Simulation summary

[r²SCAN+SOC] tetragonal InAlZnTi3 [I4/mmm]: calculated band gap = 0.00 eV
[revPBE+D3] NiSO4·H2O [C2/c] (remark: D3 may have made this false): calculated band gap = 1.66 eV
[r²SCAN+D3(BJ)] orthorhombic GaIn2AsSb2 [Imm2]: calculated band gap = 0.00 eV
[HSE06] orthorhombic GeO [Pca21]: calculated band gap = 2.71 eV
[GW (G0W0@r²SCAN)] triclinic BaRh2P4O14 [P-1]: calculated band gap = 4.27 eV
[r2SCAN] tetragonal SnAu4La2Ge3 [P-4m2]: calculated band gap = 0.00 eV
[r²SCAN+rVV10] SnGeTe2, sheet, double layer, 180° relative rotation, Sn over a deeper Te site: calculated band gap = 0.00 eV
[HSE06] monoclinic BiAc2K3Se6 [C2/m]: calculated band gap = 3.54 eV
[r2SCAN] orthorhombic InLi3Sb2 [Ibam]: calculated band gap = 0.00 eV
[r2SCAN] tetragonal Pt4La2GeSi3 [P-4m2]: calculated band gap = 0.00 eV
[r²SCAN+rVV10] triclinic C11H12N2O2 [P-1]: calculated band gap = 3.57 eV
[rMS-RPBEl] monoclinic Li2TeS3 [P21/c], (001) facet, 3.8 Å thick film: calculated band gap = 2.15 eV; vs expt.: bulk Li2TeS3 (P21/c): band gap = 1.95 eV (powder, diffuse reflectance)
[HSE06] orthorhombic GaAgSc [Amm2]: calculated band gap = 0.00 eV
[LDA (VWN)] trigonal AlIn5As3Sb3 [P3m1]: calculated band gap = 0.00 eV
[r2SCAN] tetragonal GeSiC2 [P-4m2], +3% biaxial strain in (001), no Poisson relaxation: calculated band gap = 1.99 eV
[HSE06] NbTa5Mo6 [Immm], at 9 GPa: calculated band gap = 0.00 eV